First-principles data

| crystal | space group | case | measured | theory | remark | result |
|---|---|---|---|---|---|---|
| Cd$_{3}$Hf electrode on a-Al$_{2}$O$_{3}$ | - | - | - | r²SCAN with HSE06 band edges | a learned potential made the glass; doubtful | Schottky barrier height for holes 4.755 eV |
| crocoite (PbCrO$_{4}$) | - | - | bulk modulus 57 GPa (powder, 295 K, X-ray diffraction in a diamond cell) | MS2 | - | incompressibility 47 GPa |
| Cs4OI2 | I4/mmm | - | - | HSE06 | - | theoretical E$_{g}$ 2.0 eV |
| Tl2HI2 | C2/m | - | - | r²SCAN+rVV10 shifted to the HSE06 gap | - | theoretical onset–gap separation (E$_{onset}$ − E$_{gap}$) 0.14 eV; direct absorption edge (α = 10 μm⁻¹) 3.14 eV; direct absorption coefficient at 589 nm 0.00 per μm; limiting efficiency of a 0.5-micrometre-thick solar cell based on the direct absorption spectrum 8.7 % |
| Ti$_{3}$GeO$_{8}$ | P2 | neutral titanium vacancy defect (site 1 of 3), 24-atom supercell, elemental reference states | - | HSE06 | - | formation energy 16.5 eV |
| CaV2O6 | C2/m | Ca 2p core level, reference: calcium, in space group 225 | - | r2SCAN | - | VBM-referenced binding energy (BE) 343.83 eV; core-level binding energy shift -2.37 eV; initial-state shift -5.22 eV; core-level shift due to final-state effects 2.85 eV |
| ZnPo | F$\bar{4}$3m | - | density 7.2 g/cm³ (sphalerite) | HSE06 | - | theoretical smallest valence-to-conduction band separation at the same k-point 0.42 eV; mass per unit volume 7.10 g/cm3; energy relative to the most stable decomposition products -366 meV atom⁻¹ |
| VNiGa$_{2}$ | P4/mmm | - | - | r2SCAN | - | E$_{form}$ -0.3 eV atom⁻¹ |
| Li$_{6}$NBr$_{3}$ | Ibca | bromine vacancy defect, on the 8d position, fractional coordinates 0.25, 0.23, 0 | - | HSE06 | - | transition level ε(0/+1) measured from the VBM 2.42 eV; transition level ε(0/+1) measured down from the CBM 1.07 eV; transition level ε(-1/0) measured from the VBM 3.05 eV; transition level ε(-1/0) measured down from the CBM 0.44 eV |
| Y$_{3}$Cu$_{4}$Sn$_{4}$ | Immm | - | - | r2SCAN | - | Y 4d PDOS at E$_{F}$ (states/eV/Y atom) 0.34; Cu 3d PDOS at E$_{F}$ (states/eV/Cu atom) 0.062; Sn 5s PDOS at E$_{F}$ (states/eV/Sn atom) 0.010; Sn 5p PDOS at E$_{F}$ (states/eV/Sn atom) 0.16 |
| FeP$_{2}$(101) [Pnnm] on LaCuO$_{2}$(01$\bar{1}$2) [R$\bar{3}$m] | - | - | - | r²SCAN+rVV10 | - | separation work 1.23 J m⁻²; minimum interfacial distance 1.63 Å; dipole-induced potential shift at the interface 0.81 eV |
| FeCo$_{7}$ | Im$\bar{3}$m | - | - | r2SCAN | - | theoretical E$_{g}$ 0.0 eV |